Computed values

crystal	space group	system	measured	functional	calculated band gap Eg [eV]
Fe₂AlGe	Fmm2, No. 42	collinear AFM, moments changing sign from one (010) plane to the next	-	DFT-PBEsol	0.00
Sr₅Ca₃Mn₆Fe₂O₂₄	Pm, No. 6	-	-	DFT-HSE06	0.00
CaGaIO₆	P-31c, No. 163	-	-	DFT-r2SCAN	3.50
silver tungstate	Pnn2, No. 34	-	optical gap = 3.22 eV (at an unstated temperature, on a commercial sample)	BLYP	1.85
ZrGeTeSe3	Cmc21	-	-	DFT-HSE06	0.89
CdZn₄SeTe₄	R3m, No. 160	-	-	DFT-r2SCAN	0.86
MgAlH₅	C222₁, No. 20	-	-	DFT-HSE06	4.39
Fe₂Ni₂OsIr₇	Cmm2, No. 35	-	-	DFT (LDA)	0.00
TaCr₅	Cmmm, No. 65	at the lattice parameters of VCr₅	-	DFT-HSE06	0.00
SrCdPF	P4/nmm, No. 129	-	-	r²SCAN+rVV10	1.73
V3AuN	Pm-3m	-	-	DFT-r2SCAN	0.00
ordered Hg₀.₆Zn₀.₄S	R3m, No. 160	+2% isotropic strain within the (11-20) plane	-	optPBE-vdW	0.00
InGaTe2	R3m	-	-	DFT (LDA)	0.22
orthorhombic silicon phosphide	Cmc2₁, No. 36	-	band gap = 1.71 eV	DFT-HSE06	1.87
BaSrAg₂Se₂F₂	P4mm, No. 99	-	-	DFT-HSE06	2.13
ZrSnC2	P3m1	-	-	DD-RSH-CAM	2.18
Sc₃ZnN	Pm-3m, No. 221	-	-	DFT-HSE06	0.00
Ra5SrO6	C2/m	-	-	DFT-HSE06	3.25
Li₈PoO₆	R-3, No. 148	-	-	DFT-HSE06	4.31
K₃Sr₂UTe₆	C2/m, No. 12	-	-	DFT-HSE06	1.51
SrCaCuSe₃	Cmcm, No. 63	-	-	DFT-HSE06	0.00
B2 VRu	Pm-3m, No. 221	relaxed from the CsCl structure type	band gap = 0 eV (CsCl type, a metal, no gap)	DFT (LDA)	0.00
GaAl₃P₃As	Pm, No. 6	-	-	DFT-PBEsol	1.21
RbTl(SH)₂	I4/m, No. 87	-	-	DFT-HSE06	2.79
Zn₂Al₂Se₅	P2₁, No. 4	-	-	HSEsol	2.88
Cu2CdSiS2Te2	Fmm2	-	-	DFT-HSE06	1.22
BiZnO₃	R3, No. 146	-	-	GW (G₀W₀@r²SCAN)	1.54
FeRuIr₆	P4/mmm, No. 123	-	-	DFT-r2SCAN	0.00
demicheleite-(I) (bismuth sulfoiodide)	-	at the r2SCAN+rVV10 geometry	optical gap = 1.58 eV (light polarised E perpendicular to c)	evGW0	2.79
KCdAs	P4/nmm, No. 129	-	-	DFT-HSE06	0.84
PtCu2Sn2	P-6m2	-	-	HSE03	0.00
hafnium germanate	I4₁/a, No. 88	-	-	DFT-HSE06	6.18